Computed values

| crystal | symmetry | case | theory | remark | result | expt. |
|---|---|---|---|---|---|---|
| In5Sn | C2/m | - | SevenNet-l3i5 (machine-learned potential) | - | Hill-averaged shear modulus GH 1.92 GPa; VRH-averaged elastic modulus E 5.65 GPa; ν (Hill average) 0.474; longitudinal wave speed cL in a polycrystal 2.377 km s⁻¹; vt (polycrystal) 0.526 km s⁻¹; θD from the mean sound velocity 59.15 K | - |
| triclinic Gd₄Zr₃O₁₂ | P1 | - | r²SCAN | - | elastic stiffness C11 287 GPa; elastic stiffness C12 134 GPa; elastic stiffness C13 132 GPa; elastic stiffness C22 268 GPa; elastic stiffness C23 110 GPa; elastic stiffness C33 236 GPa | - |
| L21 FeCo₂Ge | - | -1% biaxial strain parallel to (110) | DFT-LDA | doubtful: the average over energy may be far from the value at the Fermi level itself, and can even change the other way | N(E) within ~0.2 eV of EF 1.453 states/eV per atom | - |
| Li3TaO4 | P2/c | - | r²SCAN | - | volume per atom 9.3 Å3/atom | Li3TaO4 (C2/c): volume = 9.43 Å³/atom (293 K, diffraction) |
| tetragonal SrCuSb₂ | P4/nmm | - | r2SCAN+rVV10 | - | average atomic basin volume of strontium from Bader analysis 19.4 Å³; average atomic basin volume of copper from Bader analysis 15.6 Å³; average atomic basin volume of antimony from Bader analysis 34.3 Å³ | - |
| V2RuRh3 | P2/m | - | r²SCAN | - | rigidity modulus 128 GPa; E-modulus 329 GPa; Poisson's ratio ν 0.29; density 10.5 g/cc; bulk modulus B 261 GPa; Ranganathan–Ostoja-Starzewski anisotropy index 0.19 | - |
| trigonal Sr₂CaMg₆N₆ | P-31m | - | GGA-PBEsol | - | static εr 19.6 | - |
| cubic Ni₆BBi₂ | Fm-3m | - | r²SCAN | - | ν (Hill average) 0.414; longitudinal wave speed cL in a polycrystal 4.073 km s⁻¹; vt (polycrystal) 1.558 km s⁻¹; θD from the mean sound velocity 223.7 K | - |
| cubic ZnIn₂ | Fm-3m | Cd dopant on an In site, 1/16 substitution | HISS | doubtful | N(E) within ~0.4 eV of EF 0.295 states/eV per atom | - |
| scheelite-type barium molybdate | I4₁/a | - | r2SCAN0 | - | formation enthalpy -2.71 eV per atom | formation enthalpy = -1550 kJ/mol (scheelite, tetragonal, powder, 298.15 K, solution calorimetry) |
| rhombohedral Na₃Ce₃PaS₈ | R-3m | - | r2SCAN+rVV10 | - | energy above the convex hull 41 meV/atom; E_coh 5.22 eV per atom; density 4.17 g/cc; ΔEf with SOC -2.021 eV per atom | - |
| BaBe2Si2O7 | Pmn21 | electrons | HSE06 + spin-orbit coupling | - | Seebeck coefficient at 600 K and a carrier concentration of 1e+18 cm⁻³ -479 μV/K; Seebeck coefficient at 600 K and a carrier concentration of 1e+19 cm⁻³ -284 μV/K; Seebeck coefficient at 600 K and a carrier concentration of 1e+20 cm⁻³ -114 μV/K | - |
| SrMg2Pt2 | I4/mmm | - | r²SCAN | - | N(EF) 0.36 per eV per atom | - |
| monoclinic C₂₀H₁₀O₂ | C2/c | - | r2SCAN+rVV10 | - | energy above the convex hull 206 meV/atom; E_coh 5.78 eV per atom; density 1.54 g/cc | - |
| orthorhombic CuInZrSe₃ | Cmcm | Nb dopant on a Zr site | r2SCAN with HSE06 band edges | - | (+1/0) charge transition level above the VBM 0.24 eV; (+1/0) charge transition level below the CBM 0.54 eV | - |
| monoclinic Sr₂Sb₂O₂Se₃ | C2/m | - | HSE06 + spin-orbit coupling | - | Seebeck coefficient S of the undoped material at 600 K -56 μV/K; Seebeck coefficient S of the undoped material at 900 K 0 μV/K | - |
| orthorhombic MgZrN₂ | Pnma | - | r2SCAN + spin-orbit coupling | - | intrinsic electrical conductivity in the a direction divided by the relaxation time at 900 K 5.6e-05 ×10¹⁸ per Ω m s; intrinsic b-axis conductivity normalised by the relaxation time τ at 900 K 0.00022 ×10¹⁸ per Ω m s; c-axis electrical conductivity per relaxation time σ/τ of the undoped material at 900 K 4e-05 ×10¹⁸ per Ω m s | - |
| orthorhombic Ta₅P₃ | Pnma | - | r²SCAN | - | formation enthalpy -0.84 eV per atom | - |
| orthorhombic BaSrMgS₃ | Pnma | 600 K | r2SCAN+rVV10 | - | single-grain lattice thermal conductivity κl (a axis, 100 nm grain) 0.90 W/m·K; b-axis κph within one 100 nm crystallite 1.4 W/m·K; lattice thermal conductivity κL of an individual 100 nm crystallite along the c axis 0.78 W/m·K | - |
| Mo2GaC MAX phase | P63/mmc | neutral Mo vacancy, Mo-rich | r²SCAN | - | formation energy of the unrelaxed defect 1.52 eV; change in net magnetisation 0.0 μB | - |
| CuAu-I ordered In₀.₅Ga₀.₅As | - | +2% uniaxial strain parallel to [001] | GGA-PBEsol | - | lowest ω_opt(Γ) (< 0 if imaginary) 58.77 cm^-1; lattice thermal conductivity (κxx + κyy + κzz)/3 at 300 K 17.64 W/m·K; κ_lat ⊥ c at 300 K 17.84 W/m·K; lattice contribution to the c-axis thermal conductivity at 300 K 17.23 W/m·K; average lattice thermal conductivity of the isotopically pure crystal at 300 K 17.72 W/m·K | unstrained In0.5Ga0.5As (alloy, F-43m): thermal conductivity = 0.05 W/(cm K), or 5 W/(m K) (polycrystal, lattice part, minimum of the alloy series) |
| hexagonal Hf₃Ta₂Ge₃ | P6₃/mcm | - | r²SCAN | - | CIELAB lightness 78; a* (CIELAB colour) -1; color parameter b* 4; C* value in CIELAB color space 4 | - |
| rhombohedral CaAs₂S₄ | R-3m | - | HSE06+D3(BJ) | - | theoretical band gap 1.72 eV | - |
| tetragonal NbWAu₈ | P4/m | - | MACE-MPA-0 (machine-learned potential) | - | formation enthalpy 0.18 eV per atom | - |
| Li4Sn3V5O16 | P1 | - | r2SCAN+U | - | Bader partial charge averaged over Li sites 0.90 e; Bader partial charge averaged over Sn sites 2.51 e; Bader partial charge averaged over V sites 2.01 e; Bader partial charge averaged over O sites -1.32 e | - |
| monoclinic K₂LaPuSe₄ | P2/m | - | r2SCAN+rVV10 | - | magnitude of ms(Pu) with SOC 4.65 μB; net spin magnetisation including spin-orbit coupling 4.85 μB per formula unit | - |
| orthorhombic YPd₃O₆ | Cmmm | - | HSE | - | maximum absolute site-projected moment within Pd spheres 0.30 μB | - |
| rhombohedral Hf₂Ir₃Si | R-3m | - | r²SCAN | - | unscreened Drude plasma frequency ħω_p 4.67 eV; minimum unscreened ħω_p over polarizations 3.86 eV; lowest plasmon energy ħω_pl 21.22 eV; −Re(ε)/Im(ε) at a wavelength of 633 nm 0.03; solar absorptance at zero transmittance 41 %; light transmittance τv of a 10 nm layer 24 % | - |
| CsCl-type PrCd(110) on top of hexagonal K₃Sb(10-10) | - | - | r2SCAN+rVV10 | - | shortest film–substrate distance 3.18 Å; interfacial dipole energy 1.94 eV | - |
| cubic ZrMnRhGe | F-43m | - | BEEF-vdW | - | lowest ω_opt(Γ) (< 0 if imaginary) 172.8 cm^-1 | - |
| rhombohedral MgZnSeS | R3m | N dopant on a Se site, at the defect's most favorable μ limit | r2SCAN with HSE06 band edges | further charges may be stable | formation energy with the Fermi level at midgap 1.91 eV | - |
| tetragonal Sc₅SiS₄ | I4/m | - | r²SCAN | - | ρa(300 K) 24 uOhm cm; ρc(300 K) 19 uOhm cm | - |